{"compound": "Th2CCl3", "space_group": "C2/m, no. 12", "method": "hybrid DFT (HSE06)", "calculated min. direct gap [eV]": 0.98, "calculated electronic band gap E_g with SOC included [eV]": 0.66, "calculated min. direct gap (incl. SOC) [eV]": 0.96}
{"compound": "NdCuSi", "space_group": "P63/mmc", "method": "DFT (r2SCAN)", "unscreened Drude plasma energy [eV]": 2.88, "minimum Drude plasma frequency over polarization directions [eV]": 1.58, "lowest volume plasmon energy E_p [eV]": 14.29, "localised surface plasmon Q factor (−ε_1/ε_2) for 633 nm light": 0.21, "solar absorptance α_s (opaque) [%]": 49, "daylight transmittance of a 10 nm film [%]": 49}
{"compound": "PaAs (100) on SrMg2Sb2 (0001)", "method": "r²SCAN+rVV10", "remark": "this method failed a lab check: work of separation", "work of separation per unit area [J/m2]": 1.16}
{"compound": "Na2CaPbO4 (sodium calcium lead oxide)", "space_group": "P2/m, no. 10", "method": "DFT (r2SCAN)", "principal component of the electric field gradient at the calcium site [×10²¹ V/m²]": 2.69, "asymmetry parameter η of the Ca EFG tensor": 0.46, "Ca NQCC (absolute value) [MHz]": 2.66, "maximum calcium nuclear quadrupole resonance (NQR) frequency [MHz]": 0.557, "principal component of the electric field gradient at the lead site [×10²¹ V/m²]": -27.2, "asymmetry parameter η of the Pb EFG tensor": 0.44}
{"compound": "BaAg7Cl12 (barium silver chloride)", "space_group": "Im-3, no. 204", "method": "r²SCAN+rVV10", "remark": "the magnetic order is undecided", "largest atomic magnetic moment [Bohr magnetons]": 0.05, "μ_0M [T]": 0.02, "abs((N_↑ − N_↓)/(N_↑ + N_↓)) at E_F [%]": 11, "energy change from FM to the most stable non-FM ordering [meV per magnetic atom]": 0.0}
{"compound": "Ir-Ga compound Ir2Ga9", "space_group": "Pc, no. 7", "method": "DFT (r2SCAN)", "total DOS at the Fermi energy calculated with SOC [per eV per atom]": 0.21}
{"compound": "Sr-Mg-In compound SrMg2In2", "space_group": "P4/nmm, no. 129", "method": "DFT (r2SCAN)", "mean Bader charge on strontium atoms [e]": 1.35, "mean Bader charge on magnesium atoms [e]": 1.28, "mean Bader charge on indium atoms [e]": -1.96}
{"compound": "BiPtTiO6 (bismuth platinum titanium oxide)", "space_group": "P21212, no. 18", "method": "r²SCAN+rVV10", "calculated min. direct gap [eV]": 0.32}
{"compound": "Sc-Pd-Au compound ScPdAu", "space_group": "Cmcm, no. 63", "method": "DFT (r2SCAN)", "Sc 3d contribution to N(E_F) in states per eV per Sc atom": 0.83, "Pd 4d contribution to N(E_F) in states per eV per Pd atom": 0.23, "Au 5d contribution to N(E_F) in states per eV per Au atom": 0.050}
{"compound": "triiron tetraselenide", "space_group": "C2/m, no. 12", "method": "DFT (r2SCAN)", "ε_1 at 633 nm": 3.0, "Im(ε) at 633 nm": 13}
{"compound": "TiSi2C3", "space_group": "P63mc, no. 186", "system": "+2% uniaxial strain along [0001]", "method": "SOGGA11", "strain energy per atom [meV/atom]": 5.348, "uniaxial tensile stress (negative in compression) [GPa]": 7.696}
{"compound": "Rb3Hg2ZnF9 (rubidium mercury zinc fluoride)", "space_group": "P-3m1, no. 164", "method": "DFT (r2SCAN)", "principal component of the electric field gradient at the zinc site [×10²¹ V/m²]": 0.31, "asymmetry parameter η of the Zn EFG tensor": 0.00, "Zn NQCC (absolute value) [MHz]": 0.912, "maximum zinc nuclear quadrupole resonance (NQR) frequency [MHz]": 0.274}
{"compound": "pseudo-hollandite TlCr5Se8", "method": "vdW-DF3-opt2", "formation enthalpy [eV/atom]": -0.5}
{"compound": "ordered Sn0.2Ge0.4Si0.4", "space_group": "Cm, no. 8", "method": "DFT (r2SCAN)", "lowest optical phonon frequency at Γ (imaginary shown as negative) [cm^-1]": 55.81}
{"compound": "rock-salt strontium selenide", "method": "BEEF-vdW", "volume per atom [Å^3/atom]": 32, "experimental value": "volume = 30.23 Å³/atom (diffraction)"}
{"compound": "ZrSi2 (001) on Al4CO4 (010)", "method": "r²SCAN+rVV10", "d_min (film–substrate) [Å]": 1.74, "potential step due to the interface dipole [eV]": -0.27}